CrRuO4 (Cmmm) by HSE06 → magnitude of the largest Cr magnetic moment within atomic spheres 2.20 Bohr magnetons, magnitude of the largest Ru magnetic moment within atomic spheres 1.44 Bohr magnetons, magnitude of the largest O magnetic moment within atomic spheres 0.20 Bohr magnetons
monoclinic Ba$_{2}$OsO$_{5}$(OH) (Cm, #8) by HSE06 → magnitude of the largest Os magnetic moment within atomic spheres 0.38 Bohr magnetons, magnitude of the largest O magnetic moment within atomic spheres 0.11 Bohr magnetons
tetragonal ScZrS (P4/nmm, #129) by HSE06 → magnitude of the largest Zr magnetic moment within atomic spheres 0.27 Bohr magnetons
orthorhombic K$_{5}$CrO$_{4}$F$_{2}$ (Amm2, #38) by HSE06 → magnitude of the largest Cr magnetic moment within atomic spheres 0.78 Bohr magnetons
rhombohedral PtSc$_{7}$Br$_{12}$ (R-3, #148) by HSE06 → magnitude of the largest Sc magnetic moment within atomic spheres 0.62 Bohr magnetons
monoclinic (NH$_{4}$)$_{2}$VOF$_{4}$·H$_{2}$O (P2$_{1}$/c, #14) by HSE06 → magnitude of the largest V magnetic moment within atomic spheres 0.73 Bohr magnetons, magnitude of the largest O magnetic moment within atomic spheres 0.11 Bohr magnetons
triclinic CuZn$_{2}$(PO$_{4}$)$_{2}$ (P-1, #2) by HSE06 → magnitude of the largest Cu magnetic moment within atomic spheres 0.77 Bohr magnetons
monoclinic CsMnTiBr$_{6}$ (C2, #5) by HSE06 → magnitude of the largest Mn magnetic moment within atomic spheres 4.55 Bohr magnetons, magnitude of the largest Ti magnetic moment within atomic spheres 0.88 Bohr magnetons
trigonal LiBaCeCl$_{6}$ (P-31c, #163) by HSE06 → magnitude of the largest Ce magnetic moment within atomic spheres 0.98 Bohr magnetons
rhombohedral MnZr(BO$_{3}$)$_{2}$ (R-3, #148) by HSE06 → magnitude of the largest Mn magnetic moment within atomic spheres 4.34 Bohr magnetons
tetragonal CsK$_{2}$FeCl$_{5}$ (I4/mcm, #140) by HSE06 → magnitude of the largest Fe magnetic moment within atomic spheres 3.49 Bohr magnetons
monoclinic RuNiBi₂O₆ (P2₁/c) by HSE06 → magnitude of the largest Ni magnetic moment within atomic spheres 1.70 Bohr magnetons, magnitude of the largest Ru magnetic moment within atomic spheres 1.10 Bohr magnetons, magnitude of the largest O magnetic moment within atomic spheres 0.13 Bohr magnetons
triclinic Cu(SCN)$_{2}$ (copper dithiocyanate) (P-1, #2) by HSE06 → magnitude of the largest Cu magnetic moment within atomic spheres 0.61 Bohr magnetons [experiment: ordered moment = 0.3 μB (triclinic chain structure, for Cu, 1.4 K, powder neutron diffraction)]
orthorhombic CsVO(PO$_{4}$) (P2$_{1}$2$_{1}$2$_{1}$, #19) by HSE06 → magnitude of the largest V magnetic moment within atomic spheres 0.70 Bohr magnetons
triclinic Li$_{4}$FeWTe$_{2}$O$_{12}$ (P1, #1) by HSE06 → magnitude of the largest Fe magnetic moment within atomic spheres 4.01 Bohr magnetons, magnitude of the largest W magnetic moment within atomic spheres 0.37 Bohr magnetons
monoclinic BeVSi$_{2}$O$_{6}$ (C2/c, #15) by HSE06 → magnitude of the largest V magnetic moment within atomic spheres 2.26 Bohr magnetons
orthorhombic Cs$_{2}$NbTe$_{3}$ (Cmcm, #63) by HSE06 → magnitude of the largest Nb magnetic moment within atomic spheres 0.80 Bohr magnetons
monoclinic Cu$_{3}$Fe$_{2}$(SeO$_{3}$)$_{6}$ (P2$_{1}$/c, #14) by HSE06 → magnitude of the largest Fe magnetic moment within atomic spheres 4.05 Bohr magnetons, magnitude of the largest Cu magnetic moment within atomic spheres 0.77 Bohr magnetons
rhombohedral KBa$_{2}$Os$_{3}$O$_{12}$ (R-3m, #166) by HSE06 → magnitude of the largest Os magnetic moment within atomic spheres 0.13 Bohr magnetons
trigonal RbKUCl$_{6}$ (P-31c, #163) by HSE06 → magnitude of the largest U magnetic moment within atomic spheres 1.88 Bohr magnetons
monoclinic NbMoTe$_{4}$ (Pm, #6) by HSE06 → magnitude of the largest Mo magnetic moment within atomic spheres 0.67 Bohr magnetons
triclinic Y$_{6}$CoCl$_{10}$ (P-1, #2) by HSE06 → magnitude of the largest Co magnetic moment within atomic spheres 1.07 Bohr magnetons, magnitude of the largest Y magnetic moment within atomic spheres 0.11 Bohr magnetons
orthorhombic YbYSe$_{3}$ (Cmcm, #63) by HSE06 → magnitude of the largest Yb magnetic moment within atomic spheres 0.95 Bohr magnetons
Ag5Br2F5 (P-1) by HSE06 → magnitude of the largest Ag magnetic moment within atomic spheres 0.37 Bohr magnetons, magnitude of the largest F magnetic moment within atomic spheres 0.15 Bohr magnetons